{"compound": "KNbS2", "space_group": "P63/mmc", "system": "Se on S's site, in the growth that favours it most", "method": "r²SCAN with HSE06 band edges", "ΔHf (EF = E_VBM + Eg/2) [eV]": 0.62}
{"compound": "Y3Pt4Zn2", "space_group": "C2/m", "method": "DFT-r2SCAN", "DOS at EF with SOC [per eV per atom]": 0.54, "atomization energy per atom with SOC [eV atom⁻¹]": 5.01}
{"compound": "orthorhombic SmPr2LaO4Se3", "space_group": "Amm2, No. 38", "method": "DFT-r2SCAN", "closest Sm–O contact distance [Å]": 2.31, "closest La–O contact distance [Å]": 2.32, "closest Pr–O contact distance [Å]": 2.38, "dNN(Se–Se) [Å]": 2.48}
{"compound": "trigonal Au2YBaGe2", "space_group": "P-3m1, No. 164", "method": "DFT-r2SCAN", "unscreened plasma frequency [eV]": 3.21, "vF,rms [×10⁵ m/s]": 3.94, "resistivity–mean free path product (ρλ) [×10⁻¹⁶ Ω m²]": 21.5, "minimum plasma frequency [eV]": 3.17, "maximum Drude plasma frequency [eV]": 3.30, "product of bulk resistivity and mean free path (ρ0λ) along the optimal axis [×10⁻¹⁶ Ω m²]": 18.1}
{"compound": "cubic OsSi", "space_group": "P2_13, No. 198", "method": "a learned potential, Reuss's bound at 300 K, on a structure that the potential relaxed and DFT didn't", "Reuss-averaged bulk modulus BR at 300 K (ML potential) [GPa]": 230.0}
{"compound": "rhombohedral Ca8SrBa4", "space_group": "R-3m, No. 166", "method": "DFT-r2SCAN", "⟨V_Bader⟩(Ba) [Å3]": 45.1, "⟨V_Bader⟩(Sr) [Å3]": 33.8, "⟨V_Bader⟩(Ca) [Å3]": 53.9}
{"compound": "orthorhombic Ga2IrMg", "space_group": "Cmcm, No. 63", "method": "DFT-r2SCAN", "shear elastic modulus [GPa]": 36.5, "tensile modulus [GPa]": 98.0, "Poisson's coefficient ν": 0.34, "mass per unit volume [g/cm3]": 8.84, "bulk modulus (K) [GPa]": 103, "elastic anisotropy (universal index)": 3.0}
{"compound": "triclinic Al5Ga4Zn2", "space_group": "P-1, No. 2", "method": "DFT-r2SCAN", "bulk modulus B0 [GPa]": 70}
{"compound": "triclinic AgC2N2H4S", "space_group": "P-1, No. 2", "method": "r²SCAN + spin-orbit coupling", "hole-band spin splitting [meV]": 0.00, "k-linear spin-splitting coefficient of the valence band [eV Å]": 0.00, "conduction-band spin splitting Δc [meV]": 0.00, "spin-splitting parameter α of the conduction band [eV Å]": 0.00}
{"compound": "monoclinic SnPb4Te5", "space_group": "C2/m, No. 12", "method": "GFN1-xTB (tight binding)", "V/N [Å3/atom]": 29}
{"compound": "tetragonal AlCuBr4", "space_group": "I-4, No. 82", "method": "AM05", "frequency of the lowest Γ-point optical mode (negative values denote imaginary frequencies) [cm⁻¹]": 41.72}
{"compound": "tetragonal Ir3RuZr4", "space_group": "I4/mmm, No. 139", "method": "DFT-r2SCAN", "principal EFG component Vzz at the Zr site [×10²¹ V/m²]": 3.67, "asymmetry parameter of the electric field gradient at Zr": 0.64, "abs(CQ) for Zr [MHz]": 15.6, "max. NQR freq. (Zr) [MHz]": 4.39, "asymmetry parameter of the electric field gradient at Ru": 0.00}
{"compound": "orthorhombic Y3Ge4", "space_group": "Cmcm, No. 63", "method": "DFT-r2SCAN", "shear elastic modulus [GPa]": 53.5, "tensile modulus [GPa]": 131, "Poisson's coefficient ν": 0.23, "mass per unit volume [g/cm3]": 5.97, "bulk modulus (K) [GPa]": 80.0, "elastic anisotropy (universal index)": 0.11}
{"compound": "orthorhombic SnNiCuS4", "space_group": "Imma, No. 74", "method": "DFT-r2SCAN", "number of electrons in occupied 5p states per Sn atom": 2.0, "number of electrons in occupied 3p states per S atom": 4.7, "occupied S 3p band center relative to the Fermi level [eV]": -3.54}
{"compound": "Hg3Pb2S2Te3", "space_group": "Cm", "system": "on the lattice of Cd2Hg3S2Te3", "method": "DFT-r2SCAN", "mean distance to the closest neighbouring atom [Å]": 2.666, "⟨d⟩ from the Pb site to its 4 NNs [Å]": 2.992}
{"compound": "tetragonal Ga4Ti2La(100) surface", "space_group": "I4/mmm, No. 139", "system": "slab thickness = 6.8 Å", "method": "DFT-PBEsol", "workfunction [eV]": 4.3}
{"compound": "monoclinic PS3F", "space_group": "Pc, No. 7", "method": "r²SCAN + spin-orbit coupling", "r2SCAN+SOC band gap [eV]": 2.34}
{"compound": "tetragonal PaK2CsF8", "space_group": "I-4m2, No. 119", "method": "DFT-r2SCAN", "closest Pa–F contact distance [Å]": 2.22, "closest K–F contact distance [Å]": 2.75, "closest Cs–F contact distance [Å]": 2.89}
{"compound": "LaRhPtAs2", "space_group": "P4/nmm", "method": "DFT-r2SCAN", "closest Pt–As contact distance [Å]": 2.50, "closest Rh–As contact distance [Å]": 2.54, "closest La–Rh contact distance [Å]": 3.31}
{"compound": "rhombohedral GaAlB2O6", "space_group": "R-3, No. 148", "method": "DFT-r2SCAN", "ab-plane hole mass [m₀]": 1.9, "effective mass of holes in the c direction [m₀]": 2.6}
{"compound": "MgTi4O8", "space_group": "P1", "method": "r²SCAN+U and HSE06", "remark": "signs depend on the cell's orientation", "piezoelectric modulus e31 [C/m2]": 0.09, "piezoelectric modulus e32 [C/m2]": 0.08, "piezoelectric modulus e33 [C/m2]": -0.08, "piezoelectric modulus e34 [C/m2]": 0.14, "piezoelectric modulus e35 [C/m2]": -0.25, "piezoelectric modulus e36 [C/m2]": -0.11}
{"compound": "gamma-LiBO2(110) surface", "method": "r²SCAN+rVV10", "VBM depth below vacuum [eV]": 6.8}
{"compound": "ThCoGe", "space_group": "Pnma", "method": "DFT-r2SCAN", "current spin polarization P (majority minus minority) [%]": 7, "minimum plasma frequency over all directions [eV]": 1.13, "max. eigenvalue of the ωp tensor [eV]": 1.57, "resistivity × mean free path (ρλ) [10⁻¹⁶ Ω m²]": 91.3, "resistivity–mean free path product along the most favorable axis [10⁻¹⁶ Ω m²]": 67.8, "resistivity × electron MFP, worst axis [10⁻¹⁶ Ω m²]": 121.1}
{"compound": "rhombohedral In7S10", "space_group": "R32, No. 155", "method": "r²SCAN+rVV10 and r²SCAN", "conduction-band Fröhlich electron–phonon coupling constant": 1.28, "polaronic binding energy of a conduction electron [meV]": 29, "electron-polaron mass m_pol [m₀]": 0.36, "effective LO phonon energy ħω_LO [meV]": 22}
{"compound": "monoclinic Am3BiO3", "space_group": "C2/m, No. 12", "method": "DFT-r2SCAN", "number of electrons in occupied 6s states per Bi atom": 1.5, "occupied Bi 6s band center relative to the Fermi level [eV]": -10.50, "number of electrons in occupied 6p states per Bi atom": 3.4, "occupied Bi 6p band center relative to the Fermi level [eV]": -1.83, "number of electrons in occupied 6d states per Am atom": 1.4, "occupied Am 6d band center relative to the Fermi level [eV]": -3.97}
{"compound": "rhombohedral RhNi3Cs2F12", "space_group": "R-3m, No. 166", "method": "r²SCAN+U", "formation enthalpy [eV atom⁻¹]": -2.4}
{"compound": "tetragonal RhSrGeH", "space_group": "P4/mmm, No. 123", "method": "DFT-r2SCAN", "magnetic moment per atom [Bohr magnetons per atom]": 0.0}
{"compound": "Zn3Se2S", "space_group": "Cc", "method": "DFT-r2SCAN", "bulk modulus B0 [GPa]": 69}
{"compound": "C15 Ir2Sc", "experimental value": "formation enthalpy = -198.9 kJ/mol (powder, direct synthesis calorimetry)", "method": "HSE06+D3", "formation enthalpy [eV atom⁻¹]": -0.8}
{"compound": "triclinic C3H6N10O3", "space_group": "P1, No. 1", "method": "mBEEF", "hole eff. mass (directional harmonic avg.) [m₀]": 2.036}
{"compound": "orthorhombic Zn2Cu3Sr3", "space_group": "Cmcm, No. 63", "method": "DFT-r2SCAN", "V/N [Å3/atom]": 25}
{"compound": "Cr3Si-type SnMo3", "system": "Na_Sn defect, site fraction 1/8", "method": "optB88-vdW", "average DOS within approximately ±0.4 eV of the Fermi level [states/eV per atom]": 0.571}